Calculated properties

r2SCAN gives Ca4SbPO (I4mm) an average phonon frequency of the Ca atoms of 178 cm⁻¹, an average phonon frequency of the Sb atoms of 103 cm⁻¹, an average phonon frequency of the P atoms of 194 cm⁻¹ and an average phonon frequency of the O atoms of 361 cm⁻¹.
r2SCAN gives BaPdIn (No. 12) a nearest-neighbour bond length d(Pd–In) of 2.71 Å and a nearest-neighbour bond length d(Ba–Pd) of 3.07 Å.
PBEsol gives Zr3AuZn2 (P4/mmm) a lowest Γ-point phonon frequency excluding acoustic modes (imaginary reported as negative) of 64.86 cm⁻¹.
r²SCAN+rVV10 predicts that Fr2AgAuCl6 (I4/mmm) has a VB1–VB2 splitting of 0.95 eV.
r2SCAN gives Ga3AsSb2 (No. 156) (8 GPa) an a of 4.081 Å, a lattice parameter c of 10.01 Å, a density ρ of 6.067 g cm⁻³, an avg. NN distance r_NN of 2.466 Å, a shortest center-to-vertex distance in the As coordination polyhedron of 2.380 Å and a longest As–neighbour distance in the first coordination sphere of 2.456 Å.
r2SCAN gives a film of Ti5Si3 on β-Ga2O3 (001) an interface energy per unit area of -1.15 J/m2.
r²SCAN+rVV10 predicts that C8H14CuN4O6 (P21) has a principal component of the electric field gradient at the copper site of -8.99 ×10²¹ V/m², a copper electric field gradient (EFG) asymmetry parameter of 0.55, a Cu quadrupolar coupling magnitude of 47.8 MHz and a highest pure quadrupole resonance frequency of copper of 25.1 MHz.
HSE06 predicts that the (010) surface of Ba2YInS5 (No. 36) (terminated by S over InS, from the bulk band edges) has a valence band maximum below the vacuum level of 6.69 eV.
r2SCAN predicts that Fe5Si7 (No. 107) ((001) in-plane biaxial strain of -3%) (remark: doubtful) has a volume of 12.2 Å³/atom.
r2SCAN gives Ca2ZnN2 (No. 139) (for T = 600 K) a phonon thermal conductivity along the a axis of 5.1 W/m-K, a phonon thermal conductivity along b of 5.1 W/m-K and a c-axis phonon thermal conductivity k_ph of 7.3 W/m-K.
r2SCAN gives GdNi3 (P63/mmc) a ΔH_f of -0.32 eV/atom.
r²SCAN+U+rVV10 predicts that HgMoCl5 (P-1) has a convex hull distance ΔE_hull of 64 meV per atom, a density ρ of 3.99 g cm⁻³ and a formation energy per atom including spin-orbit coupling of -1.012 eV/atom.
BEEF-vdW predicts that Pb2SnSiAs4 (I-4) (remark: doubtful: the gap is so narrow that the bands may be inverted) has an electron effective mass m* of 0.51 m0.
r2SCAN predicts that HfZr5Pd6 (No. 12) has a net spin moment of 0.04 μ_B/atom.
r²SCAN with spin–orbit coupling gives conduction electrons in RbBiSiS4 (No. 14) a highest power factor normalised by the relaxation time at room temperature of 4.7 ×10¹⁰ W/(m K² s), a highest power factor normalised by the relaxation time at 600 K of 9.0 ×10¹⁰ W/(m K² s) and a highest power factor normalised by the relaxation time at 900 K of 11 ×10¹⁰ W/(m K² s).
r2SCAN gives YNi4CuSn2 (No. 166) a bulk modulus of 120 GPa.
r2SCAN predicts that SrRu2O6 (P-31m) has a calculated band gap E_g of 1.07 eV. Experiment gives SrRu2O6 (P-31m) a band gap of 0.4 eV (single crystal, 10 K, Ru L3 RIXS).
LDA gives KRbS (P63/mmc) an electron effective mass m* of 0.28 m0.
r2SCAN gives ZrAg on O-terminated diamond(001) an interface energy per unit area of -6.62 J/m2.
r²SCAN+rVV10 predicts that BaMg2P2 (No. 164) has a slope of E_g versus pressure of -13.2 meV/GPa, a calculated band gap volume deformation potential of 0.74 eV, a calculated a_V (lowest direct gap) of 1.00 eV and a bulk modulus (K) of 56.2 GPa.
r2SCAN predicts that the 193Ir Mössbauer spectrum of RhIrAl2 (P4/mmm) has an Ir isomer shift δ (vs. Ir metal) of -0.44 mm/s.
r²SCAN+rVV10 gives Tl3UGe2Se6 (No. 12) a volume of 27.3 Å³/atom.
r2SCAN gives La2AgAlS5 (No. 36) an average energy of the polar longitudinal-optic modes of 32 meV.
r2SCAN gives Ir12Co2Ru (I4/m) a net spin moment of 0.31 μ_B/atom.
r²SCAN+U gives BaFe(SeO4)2 (No. 2) an onset of opposite-spin states below the top of the valence band of 1.36 eV and an absolute difference between majority- and minority-spin CBM energies of 0.14 eV.
r2SCAN gives NiPt3Zn2 (No. 123) a worst-axis ρ_0λ of 41.6 ×10⁻¹⁶ Ω m².
MACE-MPA-0 (machine-learned potential) predicts that LaIrAl2 (No. 160) has an elastic stiffness c44 of 26.19 GPa, a VRH Poisson's ratio of 0.312, a longitudinal wave speed c_L in a polycrystal of 3.994 km/s, a transverse sound velocity v_t of the polycrystalline aggregate of 2.088 km/s and an elastic-constant Debye temperature T_D of 248.6 K.
r²SCAN+rVV10 gives Er2PoS2 (No. 71) (remark: 4f levels left out) a convex hull distance ΔE_hull of 19 meV per atom, a density ρ of 6.83 g cm⁻³ and a formation energy per atom including spin-orbit coupling of -1.983 eV/atom.
r²SCAN+rVV10 predicts that Li (110) on MoSi2 (101), fit 3 has a work of separation W_sep of 2.32 J/m2, a shortest interfacial contact distance of 2.50 Å and a contact potential difference (CPD) of -1.88 eV.
r2SCAN predicts that Mn2Fe2Co (No. 160) has a volume of 12.1 Å³/atom.
HISS+SOC predicts that cesium lead bromide (CsPbBr3) (No. 63) ((010) in-plane biaxial strain of +3.6%) has a calculated band gap E_g of 2.80 eV.
rev-vdW-DF2 gives defect chalcopyrite HgIn2Te4 (No. 82) a volume of 35.5 Å³/atom. As measured, HgIn2Te4 (I-4) has a volume of 33.81 Å³/atom (diffraction).